compound  space group  system  functional  remark  result  expt.
ZrGe2N4  R3m  -  DFT-PBEsol  doubtful  average high-frequency dielectric constant 9.078; average lattice thermal conductivity at 300 K 3.121 W m-1 K-1; κL (⊥ c, 300 K) 3.209 W m-1 K-1; c-axis lattice thermal conductivity at 300 K 2.943 W m-1 K-1; isotopically pure lattice thermal conductivity κ_pure at 300 K, averaged over x, y and z 3.135 W m-1 K-1; long-wavelength index of refraction (isotropic average) 3.013  -
MgY2O4  Fd-3m  -  DFT (r2SCAN)  -  average high-frequency dielectric constant 3.466; long-wavelength index of refraction (isotropic average) 1.862; optical birefringence (extraordinary minus ordinary) 0.000  -
BaCdOPo  P6_3mc  +2.25% biaxial strain in the (10-10) plane  r2SCAN+D3(BJ)-ATM  doubtful  average high-frequency dielectric constant 6.446; long-wavelength index of refraction (isotropic average) 2.539  -
matlockite-type BaFCl  P4/nmm  +3.6% shear strain between [001] and [110]  HLE16  -  average high-frequency dielectric constant 2.465; long-wavelength index of refraction (isotropic average) 1.570  unstrained BaFCl (tetragonal, P4/nmm): refractive index = 1.64 (single value)
Sr4As2ClBr  P2/m  +2% biaxial strain in the (100) plane  r2SCAN+D4  -  average high-frequency dielectric constant 5.022; long-wavelength index of refraction (isotropic average) 2.241  -
BCT-zinc oxide  -  -  r2SCAN+D3(BJ)-ATM  doubtful  average high-frequency dielectric constant 4.194; long-wavelength index of refraction (isotropic average) 2.048  ZnO (phase not stated): refractive index = 1.99 (at 589 nm, single value); ZnO (wurtzite, P63mc): electronic permittivity = 3.75
zinc-blende scandium nitride  F-43m  -  DFT-PBEsol  -  average high-frequency dielectric constant 6.736; long-wavelength index of refraction (isotropic average) 2.595; optical birefringence (extraordinary minus ordinary) 0.000  ScN (Fm-3m): electronic permittivity = 8.3 (film, spectroscopic ellipsometry), refractive index = 2.46
BaLuO6Br  P312  -  DFT (LDA)  doubtful  average high-frequency dielectric constant 4.062; long-wavelength index of refraction (isotropic average) 2.015  -
RbBeSb  P-6m2  -  DFT-PBEsol  doubtful  average high-frequency dielectric constant 7.859; long-wavelength index of refraction (isotropic average) 2.803  -
Cd2MgS2Te  Imm2  -  DFT-PBEsol  doubtful  average high-frequency dielectric constant 6.319; average lattice thermal conductivity at 300 K 5.242 W m-1 K-1; isotopically pure lattice thermal conductivity κ_pure at 300 K, averaged over x, y and z 5.376 W m-1 K-1; long-wavelength index of refraction (isotropic average) 2.514  -
H4MgCdO4  P1  -  DFT-PBEsol  -  average high-frequency dielectric constant 3.189; long-wavelength index of refraction (isotropic average) 1.786  -
FrAuS  Cmcm  -  DFT (r2SCAN)  -  average high-frequency dielectric constant 4.137; long-wavelength index of refraction (isotropic average) 2.034  -